DFT results

As measured, Sr2GeS4 (P21/m) has a density of 3.56 g/cm³ (monoclinic, calculated from X-ray cell). Sr2GeS4 [#11] was studied in r²SCAN, where its D_calc equals 3.52 g/cm³, its energy above the lowest-energy combination of other phases equals -43 meV atom⁻¹ and its cohesive energy (E_coh) equals 4.39 eV/atom.
MnPdAs2 [P-3m1] was studied in r²SCAN, where its square root of the Fermi-surface average of v_F² equals 5.72 10⁵ m/s.
Within PBE+D3, magnesite (MgCO3) [#167] (+1% (0001) biaxial strain) is found to have a me* of 1.19 m₀.
Within rev-vdW-DF2, CsNa2BAs2 [I4/mmm] is found to have a volume of 29.4 Å3/atom.
In experiments on MgO (Fm-3m), the volume is 9.33 Å³/atom (298 K, diffraction). B4 MgO was studied in LDA, where its volume equals 11.4 Å3/atom.
Within r²SCAN+rVV10, alpha-Tl2TeO3 [Pban] is found to have a pressure dependence of the mean index of refraction d⟨n⟩/dP of 71.13 10⁻³ per GPa, a largest stress-optical coefficient of 55.38 per TPa, a maximum acousto-optic figure of merit M2 for longitudinal waves of 377.79 10⁻¹⁵ s³/kg and a Brillouin figure (n⁷p²/ρv)_max of 1721 10⁻⁹ m² s/kg.
RaCaSb [I4/mmm] was studied in PBEsol, where its net magnetic moment μ equals 0.00 μB/atom.
AlGeSbTe [P3m1] (temperature: 300, bands: hse06, carriers: holes, doping: 19) was studied in strained cells' levels (r²SCAN, without spin-orbit coupling), where its deformation potential E_def of the valence band equals 3.3 eV.
KSnAs [#160] was studied in a calculation of effective masses (r²SCAN on HSE06+D3's structure, without spin-orbit coupling), where its smallest principal effective mass of holes equals 0.16 m₀, its hole effective mass in the heaviest direction equals 2.67 m₀, its splitting between the top two valence bands at the VBM equals 0.76 eV, its minimum energy separation to the next conduction band for states near the CBM equals 1.48 eV and its smallest energy separation to the next band among states near the valence band maximum equals 0.60 eV.
Within HSE06, AgInZr2S6 [#162] is found to have a net magnetic moment μ of 0.00 μB/atom.
Cu3Mn4ZrO12 [Im-3] was studied in r²SCAN, where its formation energy equals -1.87 eV/atom.
Within PET-MAD-S 1.6 (machine-learned potential), theta-TaN [#187] (uniaxially strained by +4.5% along [0001]) is found to have an energy relative to the unstrained structure of 41.86 meV atom⁻¹ and a uniaxial stress (+ tensile, − compressive) of 26.30 GPa.